With DFT (r2SCAN), we obtain for the (110) surface of rock-salt SnTe (space group Fm-3m) (6.8 Å film) a work function of 4.45 eV. Experiment gives SnTe (cubic, Fm-3m) a work function of 5.4 eV (298 K).
Calculations on CsSrH3 (space group Pm-3m) with DFT (r2SCAN) yield a density of 3.23 g/cm³, an energy above competing phases of 23 meV/atom and a cohesive energy of 2.38 eV/atom.
Calculations on CuTa2PS2 (space group P63mc) (element: Cu, temperature: 600, vacancies: 0) with PET-MAD, by classical dynamics yield an activation energy of Cu's diffusion in the perfect crystal, in dynamics under a universal potential of 0.33 eV.
With DFT (PBEsol), we obtain for cadmoselite (CdSe) a shear modulus (Hill average) of 14.84 GPa, a Young's modulus (Hill average) of 40.66 GPa, an elastic constant C11 of 72.74 GPa, an elastic constant C12 of 44.43 GPa and an elastic constant C13 of 37.71 GPa. Measurements on CdSe (P63mc) find a shear modulus of 15 GPa (polycrystal, 298 K), a Young's modulus of 41 GPa (polycrystal, 298 K), a C11 of 74.1 GPa, a C12 of 45.2 GPa (hexagonal, point group 6mm, single crystal) and a C13 of 39.26 GPa (single crystal, 300 K).
Calculations on CuBr (space group P63mc) with DFT (PBEsol) yield a volume of 21.8 Å³ per atom. Experiment gives it a volume of 23.77 Å³/atom (diffraction).
With DFT (r2SCAN), we obtain for LaHSe (space group P63/mmc) a density of 6.12 g/cm³, an energy above competing phases of -101 meV/atom and a cohesive energy of 4.69 eV/atom.
Calculations on In3AlAs4 (space group P-4m2) (in the unit cell of In3AlP4) with HSE06@PBE yield a calculated smallest direct gap of 1.495 eV.
With r2SCAN+U, we obtain for Y2CrO5 (space group Pnma) an energy above competing phases of 17 meV/atom.
Calculations on Li3Sr3Al2P2 (space group R3m) with DFT (r2SCAN) yield a volume of 24.0 Å³ per atom.
With r2SCAN+rVV10, we obtain for Na3GdCl6 (space group P21/c) a density of 2.96 g/cm³, an energy above competing phases of 20 meV/atom and a cohesive energy of 3.90 eV/atom.
With PBEsol, at 300 K with vibrations, we obtain for PaRu (space group Cmcm) a volume at 300 K with vibrations by PBEsol of 20.12 Å³ per atom.
Calculations on Na2MgSeS (space group I212121) with MACE-MPA-0 (machine-learned potential) yield an energy of formation of -1.11 eV per atom.
With DFT (r2SCAN), we obtain for Mg2Mn2Nb2O9 (space group P-3c1) a net moment of 0.00 μB per atom.
With DFT (PBEsol), we obtain for fcc Cu (at 3 gigapascals) a calculated band gap of 0.00 eV. Measurements on Cu (Fm-3m) at ambient pressure find a band gap of 0 eV (a metal, no gap).
Calculations on Li3MgPt2Ge2 (space group P-4m2) with DFT (r2SCAN) yield a density of 8.47 g/cm³, an energy above competing phases of 0 meV/atom, a cohesive energy of 3.85 eV/atom and a states at Fermi level of 0.31 per eV per atom.
Calculations on KInSe2 (space group I4/mcm) (in the unit cell of TlInSe2) with DFT (PBEsol) yield a lowest optical phonon at the zone centre (negative if imaginary) of 61.50 cm⁻¹.
Calculations on RhPS (space group Pmn21) with DFT (r2SCAN) yield a net moment of 0.00 μB per atom.
Calculations on VMnCoGa (space group F-43m) with DFT (r2SCAN) yield a largest atomic moment of 2.23 μB, a magnetisation of 0.00 T and a size of the spin polarisation at Fermi level of 95 %. In experiments on VMnCoGa (alloy, Fm-3m), the saturation moment per atom is 0.0925 μB (5 K, magnetization).
With hybrid DFT (HSE06), we obtain for CaLu2H4O2 (space group Imm2) a calculated band gap of 3.59 eV.
With r2SCAN+rVV10, we obtain for KIBr2Cl2 (space group Ima2) a calculated band gap of 2.20 eV.
With r2SCAN+rVV10, we obtain for MgS2O7 (space group P-1) an energy of formation of -1.83 eV per atom.
With hybrid DFT (HSE06), we obtain for RbAlSb2 (space group P42/ncm) a calculated least direct gap of 1.64 eV.
Calculations on Pb3Sn3S5Se (space group Cm) (biaxially strained by -1.5% in the (001) plane) with PBE0 yield a calculated band gap of 0.35 eV.
With revPBE, we obtain for hexagonal diamond Si (space group P63/mmc) (at 2 gigapascals) a volume of 20.3 Å³ per atom. As measured, Si (Fd-3m) at ambient pressure has a volume of 20.02 Å³/atom (298 K, diffraction).